First-principles data

Formula & Symmetry & System & Theory & Remark & Result & lab value \\
\hline
orthorhombic Cd$_4$SSe$_3$ & Pmm2, #25 & - & r2SCAN+rVV10 & - & bulk elastic modulus 56 GPa & - \\
BaIrZn3 & Pm-3m & - & r2SCAN & - & N(E$_F$) with SOC 0.50 per eV per atom & - \\
monoclinic O$_{11}$Se$_3$V$_2$ & P2$_1$/c, #14 & - & r2SCAN & - & energy above the convex hull 0.0 meV atom⁻¹; energy of cohesion 4.50 eV per atom; calculated density 3.86 g/cm3 & - \\
monoclinic Mg$_2$N$_2$Zn & C2/m, #12 & valence-band holes & r2SCAN with spin–orbit coupling & The undoped crystal's own electrons and holes change the coefficient by 10 μV/K or more up to 10¹⁹ per cm³ at 900 K, and the second set's often at heavier doping and lower temperature too. Those values hang on the gap, and on giving electrons and holes the same relaxation time. r2SCAN usually makes a gap too narrow. HSE06 gives these bands a gap of 1.71 eV & maximum power factor divided by relaxation time at 300 K 38 ×10¹⁰ W/(m K² s); maximum power factor divided by relaxation time at 600 K 45 ×10¹⁰ W/(m K² s); maximum power factor divided by relaxation time at 900 K 42 ×10¹⁰ W/(m K² s) & - \\
YZrCu2Al2 & P-6m2 & - & HSE06 & - & calculated band gap 0.00 eV & - \\
BeHg3Te2S2 & Cmm2 & - & SOGGA & - & E$_f$ -0.21 eV per atom & - \\
tetragonal FePtSn$_2$Ta$_2$ & I$\bar{4}$2d, #122 & N$_{Sn}$ defect & r2SCAN with HSE06 band edges & further charges may be stable & no. of unpaired electrons for defect charge +1 2; no. of unpaired electrons for defect charge -1 2; no. of unpaired electrons for defect charge -3 0.00 & - \\
ScCuIn & P-6m2 & - & r2SCAN & - & V$_{zz}$(Sc) -1.86 ×10²¹ V/m²; Sc-site field-gradient asymmetry parameter 0.00; Sc quadrupolar coupling magnitude 9.88 MHz; highest-frequency Sc NQR line 2.12 MHz; V$_{zz}$(Cu) 4.53 ×10²¹ V/m²; Cu-site field-gradient asymmetry parameter 0.00 & - \\
monoclinic BrLaSe & P2$_1$/c, #14 & - & r2SCAN+rVV10 & - & cell volume per atom 32.1 Å3/atom & - \\
amorphous Bi$_{24.1}$Al$_{12.6}$Ge$_{2.8}$O$_{60.6}$ & - & - & r2SCAN+rVV10 & a learned potential made the glass & mass density (ρ) 6.95 g/cm3 & - \\
AcCoRhO6 & P312 & - & r2SCAN+U & - & Néel temperature T$_N$ 133 K; T$_{MFA}$ 170 K; paramagnetic Curie temperature θ$_p$ 86 K; total magnon bandwidth W$_{mag}$ 41 meV; maximum magnon velocity 8.3 km/s; lowest spin-wave speed c$_{min}$ 6.0 km/s & - \\
tetragonal CoNiPt$_2$ & P4/mmm, #123 & - & OFR2 & - & E$_f$ -0.10 eV per atom & - \\
tetragonal Au$_2$F$_8$Sr & I$\bar{4}$, #82 & - & r2SCAN+rVV10 & - & modulus of rigidity 10 GPa; Young's modulus (Y) 27 GPa & - \\
tetragonal Ca$_2$GeP$_3$Rh$_4$ & P$\bar{4}$m2, #115 & - & r2SCAN & - & ρλ figure of merit along the worst transport axis 55.7 ×10⁻¹⁶ Ω m² & - \\
YGe$_{0.233}$Si$_{0.767}$ & Cmcm, #63 & random substitutional alloy & r2SCAN & - & E$_{mix}$ 3.3 meV atom⁻¹; interaction parameter Ω 0.037 eV per shared site; calculated density 4.82 g/cm3; volume expansion relative to Vegard's rule -0.1 % & - \\
MnAsS4 & C2/m & - & r2SCAN+rVV10 & - & average phonon frequency of the Mn atoms 241 cm-1; average phonon frequency of the As atoms 168 cm-1; average phonon frequency of the S atoms 249 cm-1 & - \\
monoclinic Al$_3$Ca$_3$Zn & C2/m, #12 & - & r2SCAN & metallic, and in good metals electrons carry most of the heat & Pugh ratio (K/G) 1.66; speed of longitudinal sound waves 5.61 km/s; transverse sound velocity 3.24 km/s; mean sound velocity v$_m$ 3.59 km/s; Debye temperature T$_D$ 364 K; κ$_{ph}$,min 0.78 W m-1 K-1 & - \\
crystalline Mo3HfN4 on amorphous ZrO2 & - & - & r2SCAN with HSE06 band edges & a learned potential made the glass; doubtful & p-type Schottky barrier 4.28 eV & - \\
orthorhombic AgCs$_2$S$_4$V & Fddd, #70 & - & SCAN & - & lattice parameter along the a axis 5.810 Å; lattice constant b 14.093 Å; lattice constant c 24.390 Å & a = 5.846, b = 13.943, c = 24.241 Å (diffraction, on the paper's own axes) \\
amorphous Si–Al–O–N (30.2 at.% Si, 8 at.% Al, 40.1 at.% O and 21.6 at.% N) & - & - & a learned potential & - & mass density (ρ) 2.672 g/cm3; total atomic number density 80.018 atoms/nm³; average cation coordination 4.029 & - \\
inverse spinel nickel aluminate & Imma, #74 & neutral V$_{O}$ defect, Wyckoff position 8i (0.22, 0.25, 0.01), O-rich limit & r2SCAN+U & - & total moment difference (final − initial) 0.0 Bohr magnetons & - \\
orthorhombic AsKSe$_3$ & Immm, #71 & - & r2SCAN & - & cell volume per atom 31.6 Å3/atom & - \\
orthorhombic BaS$_2$Zn & Pnma, #62 & (101) face & r2SCAN & - & VBM depth below vacuum 4.69 eV & - \\
triclinic C$_{19}$H$_{14}$O$_2$ & P$\bar{1}$, #2 & - & r2SCAN+rVV10 & - & electron effective mass at 8° from the a axis 1.2 m_0; electron effective mass at 8° from the normal to the ac plane 2.2 m_0; electron m* at 2° relative to the a–b plane normal 7.2 m_0 & - \\
Cu2CdO4 & I41/a & - & r2SCAN+rVV10 & - & calculated density 6.83 g/cm3; energy relative to the most stable decomposition products -66 meV atom⁻¹; energy of cohesion 3.89 eV per atom & - \\
monoclinic NbPt$_2$Se$_3$Te$_3$ & Cm, #8 & at p = 4 GPa & r2SCAN+rVV10 & - & cell volume per atom 22.6 Å3/atom & - \\
La2Ir3ZnSn4 & P-4m2 & - & r2SCAN & - & cell volume per atom 22.3 Å3/atom & - \\
cubic MgPd$_2$Sb & Fm$\bar{3}$m, #225 & dilute Cu dopant & r2SCAN & it replaces Mg; with a chemical potential of -1.15 eV for the replaced atom & ΔH$_{sol}$ (elemental solute reference) 0.21 eV & - \\
AgIn3As2S2 & P-4m2 & holes & r2SCAN with spin–orbit coupling & The undoped crystal's own electrons and holes change the coefficient by 10 μV/K or more up to 10¹⁸ per cm³ at 300 K, up to 10¹⁹ at 600 K and up to 10²⁰ at 900 K, and the second set's often at heavier doping and lower temperature too. Those values, of which some even have their sign reversed, hang on the gap, and on giving electrons and holes the same relaxation time. r2SCAN usually makes a gap too narrow & S (900 K, doping 1e+18 cm⁻³) -102 uV/K; S (900 K, doping 1e+20 cm⁻³) 280 uV/K; S (900 K, doping 1e+21 cm⁻³) 138 uV/K & - \\
monoclinic Cu$_2$Na$_2$Se$_4$Ti & C2/m, #12 & - & HSE06 & - & calculated band gap 0.00 eV & - \\
tetragonal Au$_2$NiPdSn$_8$ & I4/mmm, #139 & - & SevenNet-l3i5 (machine-learned potential) & - & cell volume per atom 24.3 Å3/atom & - \\
monoclinic Al$_2$Cu$_3$GaSe$_6$ & C2, #5 & Mg$_{Al}$ defect, crystallographic site 2b, atomic coordinates (0, 0.75, 0.5) & HSE06 & - & acceptor ionization energy (0/-1) 0.08 eV; E$_c$ − ε(0/-1) 1.83 eV & - \\